| formula | space group | system | experimental value | method | result |
|---|---|---|---|---|---|
| Y₄IrAl₁₂ | Im3̄m | - | - | DFT (r2SCAN) | theoretical energy band gap 0.0 eV |
| BiO₂ | C2/c | uniaxially strained by +3% along [001] | unstrained BiO2 (C2/c): volume 13.98 Å³/atom (diffraction) | TM | cell volume per atom 14 Å^3/atom |
| YScAs | P4/nmm | (101) facet, 7.2 Å slab | - | DFT-PBEsol | D(E) averaged from about 0.2 eV below to about 0.2 eV above E_F 1.274 states/eV per atom |
| TaFeNi2 | I4/mmm | - | - | DFT (r2SCAN) | magnetic moment 0.6 μB per atom |
| Ba3Ga2Se6 | C2/c | - | - | hybrid DFT (HSE06) | theoretical minimum direct band gap 2.93 eV; theoretical band gap including spin-orbit coupling 2.88 eV |
| AlSbI₆ | C2/m | - | - | r2SCAN+rVV10 shifted to the HSE06 gap | theoretical absorption threshold measured from the band-gap energy 0.06 eV; lowest photon energy with direct absorption coefficient α_dir ≥ 10 μm⁻¹ 3.00 eV; optical absorption coefficient for vertical transitions at a wavelength of 589 nm 0.00 per μm; maximum theoretical PV efficiency for a 0.5-micrometer-thick absorber (direct absorption only) 8.0 % |
| Cs3AuPb4 | Pmmn | - | - | DFT (r2SCAN) | mean Bader atomic volume of cesium 44.6 Å^3; mean Bader atomic volume of gold 34.3 Å^3; mean Bader atomic volume of lead 47.2 Å^3 |
| Mg₂HgPb | Fm3̄m | - | - | BLYP | E_f -0.1 eV per atom |
| YAg2SnCl8 | P2/m | - | - | r2SCAN+rVV10 | Ag 4d PDOS at E_F (states/eV/Ag atom) 0.14; Y 4d PDOS at E_F (states/eV/Y atom) 0.13; Sn 5s PDOS at E_F (states/eV/Sn atom) 1.07; Sn 5p PDOS at E_F (states/eV/Sn atom) 0.013; Cl 3p PDOS at E_F (states/eV/Cl atom) 0.19 |
| KDyMgCl6 | P-31c | - | - | r2SCAN+rVV10 | cell volume per atom 28 Å^3/atom |
| Ti4TaN4 | I4/m | interstitial P | - | DFT (r2SCAN) | E_b of one added P atom -1.28 eV; ΔV on adding one P atom 12.0 Å^3; total magnetic moment of the cell with one extra P atom relative to the pristine cell 0.00 μB |
| R-3m SrCN2(01-12) on C2/c Y2MoO6(010) | - | - | - | r2SCAN+rVV10 with HSE06 band edges | valence band lineup (SrCN₂ measured from Y₂MoO₆) 1.04 eV; conduction band lineup (SrCN₂ measured from Y₂MoO₆) 2.12 eV |